{"formula": "L21 Ni₂VGa", "xc": "HSEsol", "spin moment of Ni [μB]": 0.09, "spin moment of V [μB]": 0.87}
{"formula": "heazlewoodite (trinickel disulfide)", "xc": "r2SCAN+D3", "spin moment of Ni [μB]": 0.00}
{"formula": "gamma′-trinickel aluminide", "xc": "B3LYP", "spin moment of Ni [μB]": 0.46, "observed": "ordered moment 0.075 μB (cubic Cu3Au type (L1_2), for Ni, magnetisation)"}